First ionization energy
- plutonium: 6.03 eV
- americium: 5.97 eV
- Cm: 5.99 eV
- Bk: 6.20 eV